According to GGA-PBE, wurtzstannite copper cadmium germanium sulfide has a computed band gap of 0.3 eV. Measurements on it find a band gap of 2.05 eV (orthorhombic wurtzite-like, quoted from earlier experiment).
At the r²SCAN level, Fe11MoLa (space group #44) shows a computed band gap of 0.0 eV.
At the r²SCAN level, C5H5BrClN (space group Pca21) shows a computed band gap of 3.2 eV.
According to HSE, La2Ni3PtSi3Ge (space group P-4m2) has a computed band gap of 0.0 eV.
According to r²SCAN, Fe3CuN (space group Pm-3m) has a computed band gap of 0.0 eV.
At the HSE level, CuAg2P4O12 (space group #15) shows a computed band gap of 3.4 eV.
According to HSE, Ga4ZnGeSi3O15 (space group #11) has a computed band gap of 4.2 eV.
According to LDA, Ti2CrWMn2 (space group P4mm) (1 + 1 superlattice) has a computed band gap of 0.0 eV.
According to r²SCAN, α-copper indium diselenide has a computed band gap of 0.0 eV. As measured, it has a band gap of 1.05 eV (optical absorption).
According to HISS, Nb2Ni (space group P4/nmm) has a computed band gap of 0.0 eV.
At the HSE level, K2CsTeF (space group #123) shows a computed band gap of 2.9 eV.
At the HSE level, CsSrMnCl6 (space group C2) shows a computed band gap of 2.0 eV.
At the HSE level, AgCu2GaSe4 (space group Pmn21) shows a computed band gap of 0.0 eV.
According to HISS, Sc4CB (space group #10) (using the Sc4CN cell parameters) has a computed band gap of 0.0 eV.
At the HSE level, SnCa3Se4 (space group #221) shows a computed band gap of 0.3 eV.
At the sX-LDA level, ordered InP0.5As0.5 (space group #11) shows a computed band gap of 0.5 eV.
According to HSE, manganese(II) orthophosphate (space group #14) has a computed band gap of 4.8 eV.
According to HSE, Ba2MgAs2 (space group Cmc21) has a computed band gap of 1.5 eV.
According to HSE, C16H14IN3O2 (space group #1) has a computed band gap of 4.0 eV.
According to r²SCAN, KAcTiO4 (space group P4/nmm) has a computed band gap of 2.9 eV.
At the HSE level, ordered Ba0.5Ca0.5As (space group #189) shows a computed band gap of 0.6 eV.
According to GGA-PBEsol, AlIn3N3P (space group #8) has a computed band gap of 0.3 eV.
At the HSE level, C20H36N2O4 (space group #2) shows a computed band gap of 4.8 eV.
At the HSE level, Au4AgSr2Sb3 (space group #115) shows a computed band gap of 0.0 eV.
According to r²SCAN, Zn4RuLa (space group #51) has a computed band gap of 0.0 eV.
At the r2SCAN0 level, YLuO3 (space group #10) shows a computed band gap of 6.8 eV.
At the LDA level, ordered Hf0.5Zr0.5O (space group #150) shows a computed band gap of 0.0 eV.
According to HSE, GaCdSbS (space group #160) has a computed band gap of 0.9 eV.
According to GGA-PBEsol, the (001) surface of Ir2Zr (space group #141) (slab thickness = 12.3 Å) has a computed band gap of 0.0 eV. When bulk Ir2Zr (Laves, Fd-3m) is measured, the band gap is 0 eV (a metal, no gap).
At the HSE level, Sn2Cd2SbP3 (space group #5) shows a computed band gap of 0.8 eV.
According to HSE, KInGe4Se6S4 (space group C2) has a computed band gap of 3.0 eV.
At the HISS level, CaIn2SnO6 (space group R3) (-0.75% biaxial strain in the (10-10) plane) shows a computed band gap of 4.4 eV.